Simulation summary

| crystal | space group | method | remark | result | experiment |
|---|---|---|---|---|---|
| VNbLaO<sub>6</sub> | C2 | r2SCAN+U and HSE06 | has imaginary modes | optical dielectric constant 4.53; refraction index 2.13; birefringence δ 0.279; sub-bandgap reflectance 0.130; electronic polarisability 15.5 Å³ per formula unit; highest polar LO phonon frequency 792 cm⁻¹ | - |
| AlGaCu<sub>2</sub>Te<sub>4</sub> | I-4 | r2SCAN and r2SCAN+rVV10 | - | optical dielectric constant 9.99; ε<sub>ionic</sub> 1.64; refraction index 3.16; birefringence δ 0.000; sub-bandgap reflectance 0.270; electronic polarisability 38.6 Å³ per formula unit | - |
| RhO<sub>2</sub>F<sub>4</sub> | P-1 | hybrid DFT (HSE06) | - | optical dielectric constant 5.15; refraction index 2.27; birefringence δ 1.710; sub-bandgap reflectance 0.151; electronic polarisability 13.5 Å³ per formula unit | - |
| NaSi<sub>2</sub>O<sub>4</sub>(OH)·H<sub>2</sub>O | Fdd2 | DFT (r2SCAN) | - | optical dielectric constant 2.29; ε<sub>ionic</sub> 2.74; refraction index 1.51; birefringence δ 0.025; sub-bandgap reflectance 0.042; electronic polarisability 9.25 Å³ per formula unit | refractive index = 1.523 (grumantite, at 589 nm, greatest principal value) |
| Ruddlesden–Popper Ti<sub>3</sub>Ag<sub>2</sub>La<sub>2</sub>O<sub>10</sub> | - | hybrid DFT (HSE06) | - | optical dielectric constant 5.00; refraction index 2.24; birefringence δ 0.017; sub-bandgap reflectance 0.146; electronic polarisability 28.9 Å³ per formula unit | - |
| Tl<sub>2</sub>Zn(H<sub>2</sub>P<sub>2</sub>O<sub>7</sub>)<sub>2</sub>·2H<sub>2</sub>O | P-1 | hybrid DFT (HSE06) | - | optical dielectric constant 2.58; refraction index 1.61; birefringence δ 0.034; sub-bandgap reflectance 0.054; electronic polarisability 30.4 Å³ per formula unit | - |
| WLaN<sub>3</sub> | R3c | r2SCANh | - | optical dielectric constant 10.36; frequency of the lowest Γ-point optical mode 86 cm⁻¹; highest phonon frequency at Γ with the non-analytical term correction 1005 cm⁻¹ | - |
| α-BeSO<sub>4</sub> | - | DFT (r2SCAN) | - | optical dielectric constant 2.34; ε<sub>ionic</sub> 1.91; refraction index 1.53; birefringence δ 0.007; sub-bandgap reflectance 0.044; electronic polarisability 5.15 Å³ per formula unit | - |
| HoCrO3 | Pnma | hybrid DFT (HSE06) | - | optical dielectric constant 4.60; refraction index 2.15; birefringence δ 0.037; sub-bandgap reflectance 0.133; electronic polarisability 7.05 Å³ per formula unit | - |
| Mo<sub>3</sub>Bi<sub>2</sub>O<sub>12</sub> | P2<sub>1</sub>/c | DFT (r2SCAN) | - | optical dielectric constant 5.06; ε<sub>ionic</sub> 20.2; refraction index 2.25; birefringence δ 0.151; sub-bandgap reflectance 0.148; electronic polarisability 32.9 Å³ per formula unit | - |
| Zr<sub>7</sub>Ba<sub>2</sub>O<sub>16</sub> | R-3 | hybrid DFT (HSE06) | - | optical dielectric constant 4.30; refraction index 2.07; birefringence δ 0.058; sub-bandgap reflectance 0.122; electronic polarisability 41.2 Å³ per formula unit | - |
| Cu<sub>2</sub>BaGeSeS<sub>3</sub> | P1 | DFT (r2SCAN) | - | optical dielectric constant 6.17; refraction index 2.48; birefringence δ 0.219; sub-bandgap reflectance 0.181; electronic polarisability 28.8 Å³ per formula unit; highest polar LO phonon frequency 393 cm⁻¹ | - |
| pyrochlore Ti<sub>2</sub>Y<sub>2</sub>O<sub>7</sub> | - | hybrid DFT (HSE06) | - | optical dielectric constant 4.86; refraction index 2.20; birefringence δ 0.000; sub-bandgap reflectance 0.141; electronic polarisability 17.3 Å³ per formula unit | refractive index = 2.34 (quoted bulk value) |
| LuTa3O9 | P21/m | hybrid DFT (HSE06) | - | optical dielectric constant 4.56; refraction index 2.14; birefringence δ 0.086; sub-bandgap reflectance 0.131; electronic polarisability 20.5 Å³ per formula unit | - |
| Fe3(PO4)2(OH)2 | P21/c | hybrid DFT (HSE06) | - | optical dielectric constant 3.79; refraction index 1.95; birefringence δ 0.178; sub-bandgap reflectance 0.103; electronic polarisability 20.6 Å³ per formula unit | refractive index = 1.81 (barbosalite, at 589 nm, mean index, natural mineral, minor Mn) |
| Ti<sub>3</sub>O<sub>3</sub>N<sub>2</sub> | Cm | DFT (r2SCAN) | - | optical dielectric constant 7.68; ε<sub>ionic</sub> 31.0; refraction index 2.77; birefringence δ 0.210; sub-bandgap reflectance 0.221; electronic polarisability 15.1 Å³ per formula unit | - |
| ZnMo3Se4 | P1 | r2SCANh | - | optical dielectric constant 12.34; frequency of the lowest Γ-point optical mode 61 cm⁻¹; highest phonon frequency at Γ with the non-analytical term correction 324 cm⁻¹ | - |
| Ag3BiTe3 | R-3 | r2SCAN and r2SCAN+rVV10 | - | optical dielectric constant 20.1; ε<sub>ionic</sub> 46.1; refraction index 4.48; birefringence δ 0.233; sub-bandgap reflectance 0.403; electronic polarisability 40.2 Å³ per formula unit | - |
| PtSr<sub>2</sub>O<sub>3</sub> | Immm | DFT (r2SCAN) | has imaginary modes | optical dielectric constant 5.07; refraction index 2.25; birefringence δ 0.103; sub-bandgap reflectance 0.148; electronic polarisability 12.6 Å³ per formula unit; highest polar LO phonon frequency 762 cm⁻¹ | - |
| Nb<sub>2</sub>Li<sub>16</sub>ON<sub>8</sub> | R-3 | DFT (r2SCAN) | - | optical dielectric constant 4.44; ε<sub>ionic</sub> 5.38; refraction index 2.11; birefringence δ 0.017; sub-bandgap reflectance 0.127; electronic polarisability 32.9 Å³ per formula unit | - |
| CoAuO2 | R-3m | hybrid DFT (HSE06) | - | optical dielectric constant 10.1; refraction index 3.17; birefringence δ 0.594; sub-bandgap reflectance 0.271; electronic polarisability 7.88 Å³ per formula unit | - |
| Zn<sub>7</sub>MgSe<sub>8</sub> | F-43m | hybrid DFT (HSE06) | - | optical dielectric constant 5.81; refraction index 2.41; birefringence δ 0.000; sub-bandgap reflectance 0.171; electronic polarisability 54.5 Å³ per formula unit | - |
| Nb<sub>2</sub>SrBa<sub>3</sub>O<sub>9</sub> | P6<sub>3</sub>/m | DFT (r2SCAN) | - | optical dielectric constant 3.83; ε<sub>ionic</sub> 15.8; refraction index 1.96; birefringence δ 0.094; sub-bandgap reflectance 0.105; electronic polarisability 28.7 Å³ per formula unit | - |
| Cd2Os2O7 | Fd-3m | hybrid DFT (HSE06) | - | optical dielectric constant 8.21; refraction index 2.87; birefringence δ 0.000; sub-bandgap reflectance 0.233; electronic polarisability 22.3 Å³ per formula unit | - |
| Cu<sub>2</sub>AgPS<sub>4</sub> | Pmn2<sub>1</sub> | hybrid DFT (HSE06) | - | optical dielectric constant 6.70; refraction index 2.59; birefringence δ 0.058; sub-bandgap reflectance 0.196; electronic polarisability 23.1 Å³ per formula unit | - |
| Na<sub>4</sub>P<sub>2</sub>Se<sub>6</sub> | Cmce | hybrid DFT (HSE06) | - | optical dielectric constant 4.70; refraction index 2.17; birefringence δ 0.105; sub-bandgap reflectance 0.136; electronic polarisability 40.4 Å³ per formula unit | - |
| SrBi2O(BO3)2 | P63/m | hybrid DFT (HSE06) | - | optical dielectric constant 4.37; refraction index 2.09; birefringence δ 0.096; sub-bandgap reflectance 0.124; electronic polarisability 19.4 Å³ per formula unit | - |
| Sr3FeMoO7 | I4mm | hybrid DFT (HSE06) | - | optical dielectric constant 4.80; refraction index 2.19; birefringence δ 0.148; sub-bandgap reflectance 0.139; electronic polarisability 21.6 Å³ per formula unit | - |
| SnTi<sub>3</sub>O<sub>8</sub> | P2 | hybrid DFT (HSE06) | - | optical dielectric constant 5.32; refraction index 2.31; birefringence δ 0.138; sub-bandgap reflectance 0.156; electronic polarisability 18.0 Å³ per formula unit | - |
| Sr<sub>2</sub>NCl | R-3m | DFT (r2SCAN) | - | optical dielectric constant 4.29; ε<sub>ionic</sub> 9.38; refraction index 2.07; birefringence δ 0.095; sub-bandgap reflectance 0.122; electronic polarisability 11.5 Å³ per formula unit | - |
| Ga<sub>7</sub>Li<sub>2</sub> | R3m | DFT (r2SCAN) | - | optical dielectric constant 25.95; frequency of the lowest Γ-point optical mode 66 cm⁻¹; highest phonon frequency at Γ with the non-analytical term correction 322 cm⁻¹ | - |
| K<sub>2</sub>S<sub>2</sub>O<sub>6</sub> | P321 | DFT (r2SCAN) | has imaginary modes | optical dielectric constant 2.19; refraction index 1.48; birefringence δ 0.060; sub-bandgap reflectance 0.037; electronic polarisability 11.7 Å³ per formula unit; highest polar LO phonon frequency 1286 cm⁻¹ | refractive index = 1.455 (trigonal) |